Calculated properties

Task: estimate the HSE06 result for R-niobia (uniaxial strain ε = -2% along [001]).
Answer: calculated smallest valence-to-conduction band gap at the same k-point 4.434 eV, total energy per atom referenced to zero strain 3.854 meV/atom and uniaxial stress (tension positive) -4.681 GPa
As measured, unstrained Nb2O5 (orthorhombic, Pbam) has a band gap of 3.5 eV.

Q: What does r2SCAN+D3(BJ)-ATM give for K2LiAlH6 (Fm-3m) (+1.6% biaxial strain in the (001) plane)?
A: The calculated smallest valence-to-conduction band gap at the same k-point is 3.516 eV.

Q: What does r2SCAN give for HgGaAlS$_{3}$Se (P1)?
A: The calculated smallest valence-to-conduction band gap at the same k-point is 2.008 eV.

Task: estimate the PBE0 result for arsenic(III) selenide (As$_{2}$Se$_{3}$) (C2/m).
Answer: calculated smallest valence-to-conduction band gap at the same k-point 1.677 eV
When As2Se3 (phase not stated) is measured, the smallest direct gap is 2.0 eV (single crystal, 300 K, optical absorption).

Task: estimate the HISS+SOC result for ScAsS4 (I-4).
Answer: calculated smallest valence-to-conduction band gap at the same k-point 2.926 eV and harmonic average of the effective mass of holes over crystal directions 1.698 m₀

Q: What does HSE06 give for CdZn$_{3}$Se$_{4}$ (R3m) (biaxial ε$_{∥}$ = +1.2%, (11$\bar{2}$0) plane)?
A: The calculated smallest valence-to-conduction band gap at the same k-point is 1.728 eV, the total energy per atom referenced to zero strain is 2.365 meV/atom and the ⟨σ$_{∥}$⟩ (tension positive) is 1.276 GPa.
When CdZn3Se4 (alloy, F-43m) is measured, the band gap is 2.46 eV (film, 15 K, photoluminescence).

Q: What does HSE06+D3 give for AlSeCl (Pmmn) (external pressure of 2 GPa)?
A: The calculated smallest valence-to-conduction band gap at the same k-point is 2.239 eV.

Task: estimate the HSE06 result for Zn$_{3}$InAlS$_{6}$ (R3) (at the lattice parameters of Zn$_{3}$InAlSe$_{6}$).
Answer: calculated smallest valence-to-conduction band gap at the same k-point 2.654 eV and harmonic average of the effective mass of holes over crystal directions 1.027 m₀

Task: estimate the r2SCAN result for Na$_{3}$HCl$_{2}$ (P$\bar{3}$m1).
Answer: calculated smallest valence-to-conduction band gap at the same k-point 5.014 eV